DFT results

DFT-HSE06 run on CdAl2O4 (space group Imma), +3% biaxial strain in the (001) plane finished: theoretical E_g (direct) = 3.544 eV, hole effective mass m_h* harmonically averaged over directions = 1.045 m_e, total energy per atom referenced to zero strain = 14.86 meV/atom, avg. in-plane stress (+ = tension) = 7.165 GPa
GW (G₀W₀@r2SCAN) run on triclinic C20H24N4O10 (space group P-1, no. 2) finished: theoretical E_g (direct) = 4.261 eV
DFT (LDA) run on cubic LiTiRuAs (space group F-43m, no. 216) finished: theoretical E_g (direct) = 1.634 eV
M06 run on rhombohedral Ir4As4Se3S (space group R3, no. 146) finished: theoretical E_g (direct) = 3.599 eV
DFT (LDA) run on C10H8N2Te2 (space group P21/c) finished: theoretical E_g (direct) = 2.363 eV
HSE06@PBE run on BiOF, sheet finished: theoretical E_g (direct) = 5.346 eV
MN12-SX run on GaPS2Se2 (space group P1) finished: theoretical E_g (direct) = 3.433 eV
HLE17 run on CdI2-type zirconium(IV) selenide finished: theoretical E_g (direct) = 1.220 eV; vs measured: smallest direct gap 1.61 eV
GW (G₀W₀@r2SCAN) run on orthorhombic CaSnSb2O8 (space group Cmmm, no. 65) finished: theoretical E_g (direct) = 2.807 eV
Hartree-Fock run on BaZnO2 (space group P3121), -2% uniaxial strain along [1-100] finished: theoretical E_g (direct) = 11.61 eV
DFT (LDA) run on trigonal HfSnS2Se2 (space group P-3m1, no. 164) (remark: doubtful: the gap is so narrow that the bands may be crossed or inverted) finished: theoretical E_g (direct) = 0.851 eV
DFT-HSE06 run on tetragonal RbK2TeH (space group P4/mmm, no. 123) finished: theoretical E_g (direct) = 3.662 eV
DFT-HSE06 run on rhombohedral KBe2BO3F2 (space group R32, no. 155), ε_biax = -1.5% in the (10-10) plane finished: theoretical E_g (direct) = 8.232 eV; vs measured: unstrained KBe2BO3F2 (R32): optical gap 9.7 eV (7 K, lowest)
DFT-PBEsol run on rhombohedral BeZn6Te7 (space group R3, no. 146) finished: theoretical E_g (direct) = 1.570 eV
DFT-HSE06 run on rhombohedral Mg2Zn3S2Se3 (space group R3m, no. 160) finished: theoretical E_g (direct) = 2.744 eV, hole effective mass m_h* harmonically averaged over directions = 0.436 m_e
WC run on stannite-type CZSiS finished: theoretical E_g (direct) = 1.196 eV; vs measured: Cu2ZnSiS4 (wurtz-stannite, Pmn21): smallest direct gap 3.39 eV (single crystal, E perpendicular to c, extrapolated to 0 K, piezoreflectance)
HSE06+D3(BJ) run on monoclinic ruthenium(VIII) oxide (RuO4) (space group C2/c, no. 15), ε_biax = +2% in the (001) plane finished: theoretical E_g (direct) = 3.586 eV
mTASK run on trigonal caesium bismuth bromide, ε_biax = -1.5% in the (0001) plane finished: theoretical E_g (direct) = 3.873 eV; vs measured: unstrained Cs3Bi2Br9 (trigonal layered perovskite derivative, P-3m1): optical gap 2.6 eV (powder, UV-vis diffuse reflectance)
HSE06+D3 run on S (space group P3221), +0.5% uniaxial strain along [0001] finished: theoretical E_g (direct) = 3.594 eV, total energy per atom referenced to zero strain = 0.260 meV/atom, longitudinal stress in uniaxial tension (+) or compression (−) = 0.666 GPa
DFT-r2SCAN run on rhombohedral InGa5B2P8 (space group R3m, no. 160), lattice fixed to that of InGa5B2As8 finished: theoretical E_g (direct) = 0.210 eV
DSH run on LN-type zinc tin trioxide, +1.2% [1-100] uniaxial strain finished: theoretical E_g (direct) = 4.032 eV; vs measured: unstrained ZnSnO3 (R3c): band gap 3.4 eV
DFT-HSE06 run on tetragonal Na2HgGeS4 (space group I-42m, no. 121) finished: theoretical E_g (direct) = 2.573 eV
DFT-HSE06 run on K2CeAg2S4 (space group C2/m), -1.5% uniaxial strain along [001] finished: theoretical E_g (direct) = 1.687 eV